DFT results

Mobile holes (h⁺) in La2 O5 S2 Zr2 (space group I4/mmm, #139) was studied in r²SCAN with spin–orbit coupling, where its Seebeck coefficient at 600 K and a carrier concentration of 1e+18 cm⁻³ equals 631 μV K⁻¹, its Seebeck coefficient at 600 K and a carrier concentration of 1e+19 cm⁻³ equals 434 μV K⁻¹, its Seebeck coefficient at 600 K and a carrier concentration of 1e+20 cm⁻³ equals 246 μV K⁻¹ and its Seebeck coefficient at 600 K and a carrier concentration of 1e+21 cm⁻³ equals 117 μV K⁻¹.

C5H9NO3 (space group P21/c, #14) was studied in r²SCAN+rVV10, where its volume equals 8.0 Å³ per atom. Experiment gives C5H9NO3 (P21/c) a volume of 8.62 Å³/atom (295 K, diffraction).

Within r²SCAN+rVV10, a ScGe(010) (Cmcm)/VS4(11-1) (C2/c) junction (remark: this method failed a lab check: work of separation) is found to have an interface separation energy of 1.61 J/m2.

Within r²SCAN+DMFT at 600 K with a fixed double counting, Cu3 Ni1 Pd4 (space group Im-3m, #229) (double counting: fixed, bands: r2scan, kelvin: 600) is found to have a proportion of states on the magnetic ions at the poorer edge of the DMFT band gap, defined as 0 if the gap is absent or set by a broad band of 0.00 %.

Within r²SCAN+rVV10, Ni5 S2 Si1 (space group I4/mmm, #139) is found to have a relaxation strain of the exfoliated layer of 0.0 %, a bulk interlayer spacing of 8.50 Å and a closest interlayer contact distance of 3.48 Å.

Within GGA-PBEsol, Fe2Al (space group P-3m1) is found to have a lowest Γ-point phonon frequency excluding acoustic modes (imaginary reported as negative) of 196.3 cm^-1.

A (11-20) slab of Mg1 S4 Te1 Zn4 (space group R3m, #160) (3.9 Å slab) was studied in r²SCAN, where its surface ionization energy equals 6.21 eV.

La2Ti3O9 (space group P-1) was studied in r²SCAN with spin–orbit coupling, where its spin-splitting energy ΔE (VB) equals 0.00 meV, its linear-in-k valence-band spin-splitting parameter equals 0.00 eV Å, its conduction band spin-splitting energy equals 0.00 meV and its spin-splitting coefficient α for conduction electrons equals 0.00 eV Å.

Within r²SCAN, Rh2 Sn1 Y1 (space group Fm-3m, #225) is found to have an average net Bader charge per Y atom of 1.65 e, an average net Bader charge per Rh atom of -0.94 e and an average net Bader charge per Sn atom of 0.24 e.

Mn1 Pd3 Zn4 (space group P4/mmm, #123) was studied in TASK, where its net magnetization equals 0.48 μ_B/atom.

H4 I3 N1 (space group Pnma, #62) was studied in r²SCAN+rVV10, where its volume equals 20.9 Å³ per atom.

Hf1 O6 V2 (space group C2/m, #12) was studied in r²SCANh, where its volume equals 13.5 Å³ per atom.

Holes in BaZn(SeO4)2 (space group R-3) was studied in HSE06 with spin–orbit coupling, where its Seebeck coefficient at 300 K and a carrier concentration of 1e+18 cm⁻³ equals 756 μV K⁻¹, its Seebeck coefficient at 300 K and a carrier concentration of 1e+19 cm⁻³ equals 558 μV K⁻¹, its Seebeck coefficient at 300 K and a carrier concentration of 1e+20 cm⁻³ equals 366 μV K⁻¹ and its Seebeck coefficient at 300 K and a carrier concentration of 1e+21 cm⁻³ equals 194 μV K⁻¹.

Within r²SCAN, Cu2 In2 Pd1 Pt1 Ti2 (space group P-4m2, #115) is found to have a volume of 15.8 Å³ per atom.

Within r²SCAN, ScTiZn6 (space group P-6m2) is found to have a Ti quadrupolar coupling constant C_Q (absolute value) of 12.0 MHz and a frequency of the uppermost Ti NQR line of 2.58 MHz.

Within r²SCAN+rVV10, Pb1 Sr1 Te2 (space group P4/mmm, #123) is found to have an energy above hull (E_hull) of 8 meV atom⁻¹, a cohesive energy of the solid of 3.77 eV/atom, a ρ of 6.40 g cm⁻³ and a ΔH_f (incl. SOC) of -1.205 eV/atom.

Within HSE, N2 Nb1 O1 Y1 (space group P1, #1) is found to have a calculated E_g of 2.32 eV.

CuInS2 (copper indium disulfide) (space group Aem2, #39) was studied in WC (remark: doubtful: it includes the strain energy of another functional's geometry), where its configurational energy (I-42d ordering taken as zero) equals 32.28 meV atom⁻¹.

Ba2 La1 O6 Ru1 (space group R-3, #148) (uniaxial strain ε = -1% along [0001]) was studied in PET-OMat-S+D3(BJ) (machine-learned potential) (remark: not the ground state), where its lowest Γ-point phonon frequency excluding acoustic modes (imaginary reported as negative) equals 57.85 cm^-1.

Cu2 Ga1 Hf1 (space group P63/mmc, #194) was studied in r²SCAN, where its PDOS(E_F) of copper 3d orbitals per eV per atom of Cu equals 0.11, its PDOS(E_F) of hafnium 5d orbitals per eV per atom of Hf equals 0.78, its PDOS(E_F) of gallium 4s orbitals per eV per atom of Ga equals 0.012 and its PDOS(E_F) of gallium 4p orbitals per eV per atom of Ga equals 0.37.

calcite-type FeBO3 (space group R-3c) (temperature: 300, grain: 20) was studied in r²SCAN+U (remark: without scattering by spins), where its lattice thermal conductivity along the most conductive direction at 300 K (BTE, r2SCAN+U) equals 17.58 W m⁻¹ K⁻¹, its average κ_L at 300 K without isotope scattering (r2SCAN+U, phonon BTE) equals 17.30 W m⁻¹ K⁻¹, its lattice thermal conductivity along the a axis at 300 K from the Boltzmann transport equation with r2SCAN+U equals 17.58 W m⁻¹ K⁻¹, its lattice thermal conductivity along the b axis at 300 K (BTE, r2SCAN+U) equals 17.58 W m⁻¹ K⁻¹ and its r²SCAN+U Boltzmann transport lattice thermal conductivity κ_lat along [001] at 300 K equals 16.00 W m⁻¹ K⁻¹.

Within PBEsol+SOC, Co1 Os1 Sn4 (space group I422, #97) is found to have a calculated E_g of 0.00 eV.

ZrPd2O6 (space group P-31m) (-1% uniaxial strain along [1-100]) was studied in r²SCAN, where its lowest Γ-point phonon frequency excluding acoustic modes (imaginary reported as negative) equals 196.4 cm^-1, its ε_∞ (isotropic average) equals 8.672 and its polarization-averaged long-wavelength refractive index equals 2.945.

Within r²SCAN+U+rVV10 and HSE06, Fe(NH3)2C2O4 (space group C2/c, #15) is found to have a static dielectric constant κ of 4.0.